Calculated properties

When CaLa2SbN [P4/mmm, tetragonal] is calculated with r2SCAN+SOC, the V/N is 25.2 Å^3/atom.
We ran PBEsol on BaSr5In2Ga2Sn4 [C2, monoclinic] and found that its V/N is 32.2 Å^3/atom.
We ran r2SCAN on silver bismuth disulfide (AgBiS2) [C2/c, monoclinic] and found that its V/N is 23.6 Å^3/atom. In the lab, AgBiS2 (P-3m1) shows a volume of 22.79 Å³/atom (diffraction).
We ran PBEsol on Sc6P2SbAs3 [Cm] and found that its V/N is 20.0 Å^3/atom.
When (NH4)2H2P2O6 [Pccn, orthorhombic] is calculated with r2SCAN+rVV10, the V/N is 9.3 Å^3/atom. In the lab, it shows a volume of 9.74 Å³/atom (210 K, diffraction).
When a random alloy of (Ba0.1Sr0.9)2CuO3 [Immm, orthorhombic] is calculated with r2SCAN, the V/N is 14.7 Å^3/atom.
We ran r2SCAN+U on ZnMn3Fe8O16 [R3m, rhombohedral] and found that its V/N is 11.0 Å^3/atom.
We ran r2SCAN on Sc4MgIn3 [Pmma, orthorhombic] and found that its V/N is 22.4 Å^3/atom.
When HfSi3 [Pmma] is calculated with r2SCAN, the V/N is 17.1 Å^3/atom.
We ran r2SCAN on W3MoSi8 [P4/mmm, tetragonal] and found that its V/N is 13.4 Å^3/atom.
When Ti2CoRuGe2 [Pmc2_1, orthorhombic] is calculated with mBEEF, the V/N is 14.1 Å^3/atom.
When zirconium orthosilicate (ZrSiO4) [I4_1/amd, tetragonal] ((110) biaxial strain, ε = +1%) is calculated with r2SCAN-L, the V/N is 11.1 Å^3/atom. When unstrained ZrSiO4 (I41/amd) is measured, the volume is 10.90 Å³/atom (diffraction).
We ran r2SCAN+rVV10 on Cu2SbSe3 [C2/m, monoclinic] and found that its V/N is 22.9 Å^3/atom.
We ran r2SCAN on VMoN2 [P63/mmc] and found that its V/N is 9.5 Å^3/atom.
We ran r2SCAN on copper germanium selenide (Cu2GeSe3) [P31m, trigonal] and found that its V/N is 21.8 Å^3/atom. Measurements on Cu2GeSe3 (Cc) find a volume of 21.48 Å³/atom (293 K, diffraction).
When Ga3AlNAs3 [Pm, monoclinic] is calculated with MACE-MPA-0+D3(BJ) (machine-learned potential), the V/N is 19.1 Å^3/atom.
We ran r2SCAN on Ti2SnN [P63/mmc] and found that its V/N is 14.5 Å^3/atom.
When GaRhF6 [R-3] is calculated with rev-vdW-DF2, the V/N is 11.6 Å^3/atom.
When Sn3P4 [P-43m, cubic] is calculated with r2SCAN+rVV10, the V/N is 24.8 Å^3/atom.
When La4Ru2In5 [P2/m, monoclinic] is calculated with r2SCAN, the V/N is 27.3 Å^3/atom.
We ran rVV10 on RhNi4 [I4/mmm, tetragonal] and found that its V/N is 11.9 Å^3/atom.
We ran r2SCAN+U+rVV10 on CsCrH2F6 [C2/c, monoclinic] and found that its V/N is 13.7 Å^3/atom.
When Sr5MgS6 [C2/m, monoclinic] (uniaxial strain ε = +2.4% along [010]) is calculated with PBEsol, the V/N is 25.4 Å^3/atom.
We ran r2SCAN on Ga3AlSb4 [P-43m, cubic] (P = 2 GPa) and found that its V/N is 28.1 Å^3/atom.